Simulation summary

Calculations on CaLa3Co4O12 (Im-3, #204) with PBE+U yield a largest atomic moment of 1.80 μB, a magnetisation of 0.35 T, a size of the spin polarisation at Fermi level of 100 % and a lead of parallel spins over the best other order of 5 meV per magnetic atom.

With r2SCAN+U, we obtain for layered LiFeO2 (R-3m, #166) a largest atomic moment of 4.00 μB, a magnetisation of 0.00 T and a lead of parallel spins over the best other order of -3 meV per magnetic atom. When LiFeO2 (tetragonal, I41/amd) is measured, the ordered moment is 4.5 μB (for Fe, 77 K).

Calculations on CdMn2O3 (P-3m1, #164) with r2SCAN+U yield a largest atomic moment of 4.27 μB, a magnetisation of 0.00 T and a lead of parallel spins over the best other order of -42 meV per magnetic atom.

With DFT (r2SCAN), we obtain for V2(BO3)(CO3) (P2/c, #13) a largest atomic moment of 2.10 μB, a magnetisation of 0.00 T and a lead of parallel spins over the best other order of -2 meV per magnetic atom.

With DFT (r2SCAN), we obtain for EuMgF4 (Cmc21) (remark: the magnetic order is undecided) a largest atomic moment of 6.78 μB, a magnetisation of 1.02 T and a lead of parallel spins over the best other order of 0.0 meV per magnetic atom.

Calculations on BaFe2OSe2 (Pmmn, #59) with r2SCAN+rVV10 yield a largest atomic moment of 2.90 μB, a magnetisation of 0.00 T and a lead of parallel spins over the best other order of -99 meV per magnetic atom. Experimentally, it has an ordered moment of 3.39 μB (for Fe, 2 K, neutron powder diffraction).

With r2SCAN+U, we obtain for Li3Mn4O8 (R-3m) a largest atomic moment of 3.40 μB, a magnetisation of 0.73 T and a lead of parallel spins over the best other order of -56 meV per magnetic atom.

With hybrid DFT (HSE06), we obtain for RbCrH2O (Ama2, #40) a largest atomic moment of 2.13 μB, a magnetisation of 0.00 T and a lead of parallel spins over the best other order of -74 meV per magnetic atom.